Computed values

When RhIrAl2 (Fm-3m) is calculated with DFT (r2SCAN), the computed energy gap is 0.00 eV.
When orthorhombic Mg<sub>2</sub>Pd<sub>3</sub>Au (Cmmm) is calculated with DFT (r2SCAN), the d<sub>NN</sub>(Mg–Pd) is 2.71 Å and the d<sub>NN</sub>(Pd–Au) is 2.77 Å.
We ran DFT (r2SCAN) on monoclinic Ba<sub>2</sub>ReF<sub>8</sub> (C2/m) and found that its computed lowest direct bandgap is 2.55 eV and its computed band gap with SOC is 2.30 eV.
We ran DFT (r2SCAN) on rhombohedral SrAu<sub>4</sub>In<sub>2</sub>Al (R-3m) and found that its bulk resistivity times mean free path along the axis where the product is largest is 53.5 ×10⁻¹⁶ Ω m².
When tetragonal MgCuSn<sub>2</sub>P<sub>4</sub> (I-4) is calculated with DFT (r2SCAN), the avg. Bader charge (Mg) is 1.60 e, the avg. Bader charge (Cu) is 0.33 e, the avg. Bader charge (Sn) is 0.98 e and the avg. Bader charge (P) is -0.97 e.
When triclinic C<sub>18</sub>H<sub>12</sub>CuIN<sub>6</sub>S<sub>2</sub> (P-1) is calculated with r2SCAN+rVV10, the E<sub>f</sub> is 0.05 eV per atom.
We ran DFT (r2SCAN) on CaRh4As3 (P4/mmm) (remark: metallic, and in good metals electrons carry most of the heat) and found that its K/μ is 2.20, its longitudinal sound velocity v<sub>L</sub> is 5.06 km s⁻¹, its transverse sound velocity is 2.69 km s⁻¹, its average sound velocity is 3.01 km s⁻¹, its Debye temp. is 349 K and its glass limit of κ<sub>lat</sub> is 0.88 W/mK.
We ran r2SCAN+rVV10 shifted to the HSE06 gap on monoclinic NaSr<sub>2</sub>LaSe<sub>4</sub> (P2/m) and found that its n (λ = 589 nm, E at 44° to a) is 2.39, its n (E ∥ b, λ = 589 nm) is 2.42 and its refractive index at 589 nm at 25° to the c axis is 2.48.
We ran r2SCAN+U on monoclinic Li<sub>2</sub>CdMoF<sub>8</sub> (C2/m) and found that its E<sub>f</sub> is -2.80 eV per atom.
We ran DFT (r2SCAN) on hexagonal Sc<sub>3</sub>Au<sub>2</sub>In<sub>3</sub> (P-62m) and found that its d<sub>NN</sub>(Sc–Au) is 2.85 Å and its d<sub>NN</sub>(Au–In) is 2.97 Å.
We ran HSE06+D3 on CBrN (Pmmn) (at 6 GPa) and found that its min. optical phonon freq. at Γ (imag. as negative) is 83.54 cm-1.
When LaCeGeCl2 (P3m1) is calculated with r2SCAN+rVV10, the conduction-band effective mass is 0.45 m_0.
We ran DFT (r2SCAN) on trigonal ZrGe<sub>2</sub>O<sub>6</sub> (P-31m) and found that its atomic volume is 10.4 Å^3/atom.
We ran DFT (r2SCAN) on the (011) surface of La3Si2O7Cl3 (P21) and found that its surface energy γ is 0.79 J m-2.
We ran r2SCAN + SOC on n-type carriers in monoclinic Sr<sub>2</sub>PtHfO<sub>6</sub> (C2/m) and found that its Seebeck coefficient (1e+18 cm⁻³ doping, 900 K) is -736 μV K⁻¹, its Seebeck coefficient (1e+19 cm⁻³ doping, 900 K) is -538 μV K⁻¹, its Seebeck coefficient (1e+20 cm⁻³ doping, 900 K) is -340 μV K⁻¹ and its Seebeck coefficient (1e+21 cm⁻³ doping, 900 K) is -155 μV K⁻¹.
We ran DFT-PBEsol on hexagonal ZrTiGe (P-62m) and found that its DOS within ~0.2 eV of E<sub>F</sub> is 0.655 states/eV per atom.
When MnP-type PtGe is calculated with DFT (r2SCAN), the shear modulus is 63.0 GPa, the modulus of elasticity in tension is 167 GPa, the Poisson's ratio σ is 0.33, the calculated density is 13.5 g cm⁻³, the K is 160 GPa and the universal anisotropy index (5G_V/G<sub>R</sub> + K<sub>V</sub>/K<sub>R</sub> − 6) is 0.23.
When orthorhombic HfO<sub>2</sub> (Pbcn) is calculated with r2SCAN+rVV10, the atomic volume is 12.1 Å^3/atom. Measurements on HfO2 (P21/c) find a volume of 11.53 Å³/atom (diffraction).
We ran r2SCAN+rVV10 on triclinic C<sub>6</sub>H<sub>16</sub>FeN<sub>2</sub>O<sub>6</sub>P<sub>2</sub> (P-1) and found that its number of electrons in occupied 2p states per N atom is 3.0, its band center ε_2p − E<sub>VBM</sub> of occupied N states is -6.15 eV, its number of electrons in occupied 1s states per H atom is 0.5, its band center ε_1s − E<sub>VBM</sub> of occupied H states is -6.35 eV, its number of electrons in occupied 3d states per Fe atom is 6.7 and its band center ε_3d − E<sub>VBM</sub> of occupied Fe states is -1.61 eV.
We ran r2SCAN with HSE06 band edges on a gallium-on-strontium antisite (Ga<sub>Sr</sub>) in tetragonal SrGaAlS<sub>4</sub> (P4/nbm) (remark: further charges may be stable) and found that its (+/-) thermodynamic transition level above the valence band edge is 1.40 eV and its (+/-) thermodynamic transition level below the conduction band edge is 2.34 eV.
When rhombohedral NaSr<sub>3</sub>BiO<sub>6</sub> (R-3c) (at 300 kelvin) is calculated with DFT (r2SCAN), the third-order anharmonic force in classically sampled thermal configurations as a percent of the harmonic force is 17, the percentage contribution of four-phonon processes to the scattering of heat-carrying phonons is 8 and the percentage of lattice thermal conductivity from wave-like tunnelling is 11.
We ran hybrid DFT (HSE06) on hexagonal Ni<sub>2</sub>B (P6<sub>2</sub>22) and found that its Heyd–Scuseria–Ernzerhof (HSE06) bulk modulus B is 274 GPa, its HSE06 shear modulus G is 98 GPa and its E (HSE06) is 262 GPa. Experiment gives Ni2B (I4/mcm) a bulk modulus of 236.8 GPa (powder, high-pressure X-ray diffraction).
When monoclinic Na<sub>3</sub>PuSb<sub>2</sub>Te<sub>6</sub> (C2/m) is calculated with r2SCAN+rVV10, the conduction-band effective mass is 10.00 m_0.
We ran r2SCAN with HSE06 band edges on BP(110) covered by Ta<sub>3</sub>Au (remark: this method failed its lab check) and found that its electron injection barrier is 1.04 eV and its hole injection barrier is 0.90 eV.